- Ba4Mn3O9 (Imm2, orthorhombic): r²SCAN+U cell volume per atom 14.9 A^3/atom
- half-Heusler LiZnAs (F-43m): DFT-LDA cell volume per atom 16.2 A^3/atom
- Cr2VO6 (P42/mnm, tetragonal): r²SCAN maximum local magnetic moment 2.01 Bohr magnetons, saturation magnetic polarisation Js 0.68 T, spin polarization ratio at the Fermi energy (absolute value) 100 %, magnetic energy difference ΔE = E_other − EFM (lowest-energy other order) 76.2 meV per magnetic atom
- ScInAlN3 (P3m1): GGA-PBEsol elastic constant C33 438.9 GPa, elastic constant C44 111.8 GPa, Voigt-Reuss-Hill Poisson ratio ν_VRH 0.251, longitudinal wave speed cL in a polycrystal 8.032 km/s, polycrystalline shear wave velocity 4.633 km/s, θD^el 695.6 K
- LiBeBO3 (Cc, monoclinic): r²SCAN mass per unit volume 2.63 g/cc, energy relative to competing phases 40 meV/atom, atomization energy per atom 6.01 eV/atom
- Rb7CuF9 (P4/mmm, tetragonal): r²SCAN maximum local magnetic moment 0.76 Bohr magnetons, saturation magnetic polarisation Js 0.03 T, spin polarization ratio at the Fermi energy (absolute value) 100 %, magnetic energy difference ΔE = E_other − EFM (lowest-energy other order) 0.0 meV per magnetic atom
- TiCuAl (F-43m, cubic): SevenNet-0 (machine-learned potential) lowest q = 0 optical phonon frequency ν_opt (minus sign if imaginary) 264.2 cm⁻¹
- Co3Se2 (P42/nnm, tetragonal): r²SCAN mass per unit volume 6.84 g/cc, energy relative to competing phases 351 meV/atom, atomization energy per atom 3.74 eV/atom, total DOS at the Fermi energy 0.39 per eV per atom
- fcc iridium (Fm-3m, cubic), external pressure of 2.5 GPa: GGA-PBE electronic DOS in a window of about ±0.2 eV centered on the Fermi energy 0.888 states/eV per atom, mean carrier speed at the Fermi energy 8.072 10⁵ m/s, intraband plasma frequency ωp (isotropic average) 10.79 eV, direction-averaged resistivity scaling figure of merit (ρ0λ) 3.663 10⁻¹⁶ Ω m²; vs lab value: Ir (Fm-3m): product of resistivity and mean free path 3.8 10⁻¹⁶ Ω m² (film, 295 K, by Fuchs' model, Fuchs-Sondheimer fit of resistivity against thickness)
- BeTe (beryllium telluride) (F-43m, cubic), ε_biax = +1.6% in the (001) plane, all other strains zero: GGA-PBE theoretical energy gap 2.83 eV; vs lab value: unstrained BeTe (F-43m): band gap 2.8 eV
- NbRh3 (Pm-3m): GGA-PBE cell volume per atom 14.7 A^3/atom; vs lab value: volume 14.34 Å³/atom (diffraction)
- BAlN2 (P-4m2): PET-OMAD-S (machine-learned potential) bulk modulus K 261 GPa
- BaCoO2 (P3121, trigonal): r²SCAN mass per unit volume 5.73 g/cc, energy relative to competing phases 13 meV/atom, atomization energy per atom 5.12 eV/atom
- tetragonal lanthanum dicarbide, external pressure of 8 GPa: PET-OMat-S (machine-learned potential) lowest q = 0 optical phonon frequency ν_opt (minus sign if imaginary) 302.9 cm⁻¹
- fluorite-type strontium chloride: HSE06@PBE theoretical lowest direct band-gap energy E_dir 6.847 eV; vs lab value: band gap 7.5 eV
- Bi6TeO12 (R-3, rhombohedral), temperature: 300: Boltzmann equation in PET-MAD, on a structure that the potential relaxed and DFT didn't Λ50 at 300 K (phonon BTE, MLIP) 20.8 nm
- wurtzite InN (P63mc), (11-20) surface, 5.3 Å film: HSE theoretical lowest direct band-gap energy E_dir 1.298 eV; vs lab value: bulk InN (P63mc): band gap 0.7 eV (300 K, direct)
- rocksalt mercury selenide: r²SCAN E_form -0.12 eV/atom; vs lab value: HgSe (α, F-43m): formation enthalpy -60 kJ/mol (298.15 K, third-law evaluation, gas flow vapour pressure)
- CdAlCl4 (R-3, rhombohedral): r²SCAN+D4 magnetic moment 0.00 μB/atom
- Ta2MnCo3Ir2 (Fmmm): r²SCAN mass per unit volume 15.09 g/cc, atomization energy per atom 6.26 eV/atom, total DOS at the Fermi energy 0.59 per eV per atom
- wurtzite ZnS (P63mc), started as wurtzite: HSE06@PBE theoretical lowest direct band-gap energy E_dir 3.467 eV; vs lab value: band gap 3.91 eV (2H, 2 K, gap at Gamma)
- KNa2CuO2 (I4mm, tetragonal), external pressure of 12 GPa: GGA-PBEsol cell volume per atom 13.6 A^3/atom
- Cu2O (Pn-3m), -1% biaxial strain in the (001) plane: WC cell volume per atom 12.7 A^3/atom; vs lab value: unstrained Cu2O (Pn-3m): volume 12.96 Å³/atom (diffraction)
- KFeO2 (potassium ferrite) (P3121, trigonal): HSE E_form -1.74 eV/atom; vs lab value: KFeO2 (Pbca): formation enthalpy -691 kJ/mol (298 K, thermochemical tables)
- NiFe2VO6 (Pc): r²SCAN E_form -1.85 eV/atom
- BaVO3 (P4mm, tetragonal): r²SCAN+U E_form -2.86 eV/atom
- NaAlBrCl3 (Cm, monoclinic): r²SCAN+rVV10 E_form -1.83 eV/atom
- HgCd3P2I2 (P21): the learned potential PET-MAD, at its own relaxed structure and not DFT's volume after relaxation with a machine learning potential 33.11 A^3/atom, MLIP formation energy (MLIP-relaxed structures) -0.386 eV/atom, ΔE_MLIP vs. competing phases (all phases MLIP-relaxed) -9 meV/atom
- anatase hafnium oxide: optB88-vdW theoretical energy gap 4.30 eV; vs lab value: HfO2 (phase not stated): band gap 5.65 eV (300 K)
- B2NP (P-6m2, hexagonal), external pressure of 2 GPa: GLLB-SC direction-averaged hole mass mh (harmonic mean) 0.097 m₀
- Si3H3OBr7·2H2O (P1, triclinic): r²SCAN+D4 mass per unit volume 2.63 g/cc, energy relative to competing phases 162 meV/atom
- wurtzite CuCl (P63mc), +1.5% biaxial strain in the (0001) plane: DFT-LDA lowest q = 0 optical phonon frequency ν_opt (minus sign if imaginary) 28.58 cm⁻¹